LiF by PBEsol => mean coefficient of linear thermal expansion at T = 300 K 32.55 10⁻⁶/K, average Grüneisen parameter at 300 K 1.696, constant-pressure heat capacity at 300 K 42.56 J/(mol K), S_298.15 35.72 J/(mol K) [experiment: linear thermal expansion coefficient 37 10⁻⁶/K (273 to 373 K), Grüneisen parameter 1.64 (NaCl structure, 298 K, thermal expansion data), heat capacity 41.9 J/(mol K) (rock-salt, 298 K), standard entropy 35.9 J/(mol K) (cubic, 298 K)]
rock-salt NaH, at a pressure of 12 GPa by PBE => mean coefficient of linear thermal expansion at T = 300 K 10.58 10⁻⁶/K, average Grüneisen parameter at 300 K 0.894, constant-pressure heat capacity at 300 K 28.74 J/(mol K), S_298.15 29.10 J/(mol K) [experiment: NaH (Fm-3m) at ambient pressure: linear thermal expansion coefficient 64 10⁻⁶/K (295 K, quoted from Handbook of Physical Quantities), heat capacity 36.4 J/(mol K) (298.15 K, evaluated compilation), standard entropy 40.02 J/(mol K) (298 K)]
LiRuGa2 in Fm-3m, element: Ru by PBEsol, harmonic, at constant volume => constant-volume heat capacity at 298 K (PBEsol, harmonic approximation) 90.0 J/(mol K)
TaMo3 in Fm-3m by PET-OMAD-S (machine-learned potential) => mean coefficient of linear thermal expansion at T = 300 K 5.232 10⁻⁶/K, average Grüneisen parameter at 300 K 1.547, constant-pressure heat capacity at 300 K 94.00 J/(mol K), S_298.15 120.24 J/(mol K)